First-principles data

formula; symmetry; system; method; remark; result; experiment
monoclinic Zn(IO3)2; P2_1; T = 300 K; r2SCAN meta-GGA; -; "lattice thermal conductivity 1.6 W m⁻¹ K⁻¹; isotopically pure κ_ph 1.6 W m⁻¹ K⁻¹; κ_L at 100 nm grain size 1.3 W m⁻¹ K⁻¹; thermal diffusivity due to phonons 0.73 mm²/s; C_V/V 2.18 MJ/(m³ K); anharmonic phonon line width in % of frequency (heat-capacity-weighted average) 3.4"; -
(100)-oriented tetragonal SrAg2GaSi surface; I4mm; 6.7 Å slab; HISS; -; density of electronic states g(E) within roughly 0.2 eV on either side of the Fermi level 0.476 states/eV per atom; -
Ir3Si (101) on Y2Si2O7 (110); -; -; r²SCAN+rVV10; -; "shortest film–substrate distance 1.79 Å; interface dipole 0.917 eV"; -
orthorhombic Rh2GeSb; Pmn2_1; -; r2SCAN meta-GGA; -; "elastic stiffness constant C11 237 GPa; elastic stiffness constant C12 128 GPa; elastic stiffness constant C13 116 GPa; elastic stiffness constant C22 292 GPa; elastic stiffness constant C23 117 GPa; elastic stiffness constant C33 221 GPa"; -
YCu4In6; I-42m; -; r2SCAN meta-GGA; -; "average Y Bader charge 1.55 e; average Cu Bader charge -0.37 e; average In Bader charge -0.01 e"; -
C16H15FO4; P-1; -; r²SCAN+rVV10; -; m* of holes at 18° from the normal to (100) 42 m₀; -
(110)-oriented rutile RuO2 surface; -; -; r2SCAN meta-GGA; -; vacuum work function 5.68 eV; RuO2 (tetragonal, P42/mnm): work function = 5.2 eV
monoclinic CsLi2(SH)3; P2_1/m; -; r2SCAN meta-GGA; -; "elastic stiffness constant C44 7.9 GPa; elastic stiffness constant C55 7.9 GPa; elastic stiffness constant C66 7.2 GPa; elastic stiffness constant C15 1.4 GPa; elastic stiffness constant C25 2.5 GPa; elastic stiffness constant C35 1.3 GPa"; -
bromellite (BeO); -; -; r2SCAN meta-GGA; -; "hole Fröhlich polaron binding energy 415 meV; electron polaron binding energy (Fröhlich model) 211 meV"; -
KCl (100) with a Ga (100) overlayer; -; -; r²SCAN+rVV10 with HSE06 band edges; this method failed a lab check: a barrier's change between two metals on one substrate; "Schottky barrier to the conduction band 3.17 eV; Schottky barrier to the valence band 3.43 eV"; -
triclinic C10H18Cl3EuN2O5; P-1; -; r²SCAN+rVV10; -; "NN H–O separation 0.97 Å; NN H–C separation 1.08 Å; NN N–C separation 1.34 Å; NN H–Cl separation 2.03 Å; NN Eu–O separation 2.37 Å"; -
orthorhombic GdLuCo2Si2; Imma; -; HSE06 hybrid DFT; -; net magnetic moment μ 1.26 μ_B/atom; -
orthorhombic CrP2F; Cmcm; -; r2SCAN meta-GGA; -; ΔE_f -0.91 eV per atom; -
monoclinic Rb2AgPa2Se6; C2/m; -; r²SCAN+rVV10 shifted to the HSE06 gap; -; "refractive index n (λ → ∞) 2.56; electronic contribution to the dielectric constant 6.56; RI at 589 nm 2.59; static electronic birefringence 0.660; birefringence (λ = 589 nm) 0.503; E_onset (direct absorption, α = 1/μm) 1.11 eV"; -
rhombohedral COTe; R3m; -; AFQMC; -; E_coh 4.329 eV per atom; -
monoclinic Mg2PbHg3Se3Te3; Cm; -; PET-MAD-S 1.6 (machine-learned potential); -; "polycrystalline shear modulus in the Voigt-Reuss-Hill approximation 10.31 GPa; E_VRH 28.14 GPa; polycrystalline Poisson's ratio ν (Hill average) 0.364; longitudinal acoustic velocity (polycrystalline average) 2.775 km/s; aggregate shear-wave velocity V_S 1.283 km/s; Debye temperature derived from elastic moduli 134.7 K"; -
P-4m2 AlInP2(100) [zincblende (110)] on I-42d AgInS2(110); -; -; r²SCAN+rVV10; not checked against measurements; "ΔE_v (AlInP2 relative to AgInS2) 0.20 eV; ΔE_c (AlInP2 relative to AgInS2) 1.21 eV"; -
monoclinic Ag2CuP2O7; C2/c; -; r2SCAN meta-GGA; -; V/N 13.4 Å^3/atom; -
monoclinic Y2Mg3UN6; C2/m; -; r2SCAN meta-GGA; -; "hole effective mass at 6° from [10−1] 0.94 m₀; hole effective mass at 9° from [101] 1.9 m₀; m*_h,b 1.9 m₀"; -
orthorhombic NbV2Si; Cmcm; -; r2SCAN meta-GGA; -; "size of the V NMR quadrupolar coupling C_Q 3.13 MHz; highest NQR transition frequency for V 0.652 MHz; main component V_zz of the EFG tensor at Si -1.26 ×10²¹ V/m²; η of the EFG at Si 0.81"; -
tetragonal LaIrIn5; P4/mmm; -; r2SCAN meta-GGA; -; "per cent change in a-axis length for a unit-cell volume change of 1 per cent 0.33; percent c-axis strain at 1% volumetric strain 0.35"; -
trigonal Y6MnSi2S14; P3; -; r2SCAN meta-GGA; -; effective mass of electrons 1.00 m₀; -
orthorhombic ScCoAl2; Cmcm; -; r2SCAN meta-GGA; -; bulk modulus B_0 114 GPa; -
orthorhombic ZrP2O7; Pnnm; substitutional fluorine on the oxygen site, Wyck. 8h, x/a = 0.2, y/b = 0.93, z/c = 0.27; r²SCAN with HSE06 band edges; The perfect crystal gains by a distortion that a defect or a carrier set off in another calculation, so it is probably unstable at 0 K, and these numbers are for the undistorted form; "(+1/-1) thermodynamic transition level above the valence band edge 4.00 eV; (+1/-1) thermodynamic transition level below the conduction band edge 2.07 eV"; -
triclinic KMnHP3O10; P-1; -; HSE06 hybrid DFT; -; maximum absolute local magnetic moment on Mn (atomic-sphere integration) 3.37 μ_B; -
tetragonal Al2SiTe; I-42d; -; HSE06 + spin-orbit coupling; -; S (undoped, τ ∝ 1/DOS, 900 K) -91 μV/K; -
MgB4; Pnma; -; PBE+D3; -; ΔE_f -0.16 eV per atom; formation enthalpy = -73.67 kJ/mol (calorimetry)
(11-20)-oriented hexagonal Ti4InSnC2 surface; P-6m2; 4.7 Å slab; PET-MAD-S 1.6 (machine-learned potential); -; E_surf 2.26 J/m2; -
NaPuS2; R-3m; -; r2SCAN meta-GGA; -; "E_above_hull 0.0 meV atom⁻¹; E_coh 4.50 eV per atom; crystal density 5.76 g/cc; DFT+SOC formation energy -1.921 eV per atom"; -
monoclinic Mg7Sn5; C2/m; -; r2SCAN meta-GGA; -; DOS at E_F 0.28 per eV per atom; -
tetragonal K2BaCeF8; I-4m2; -; HSE06 hybrid DFT; -; "calculated minimum direct band gap 4.81 eV; calculated band gap in the presence of spin-orbit coupling 4.65 eV; calculated min. direct gap (incl. SOC) 4.66 eV"; -
orthorhombic TaNiGa; Cmcm; (010) biaxial strain, ε = -3%; r2SCAN meta-GGA; -; "density of electronic states g(E) within roughly 0.2 eV on either side of the Fermi level 0.442 states/eV per atom; mean biaxial stress (tension positive) -6.222 GPa"; -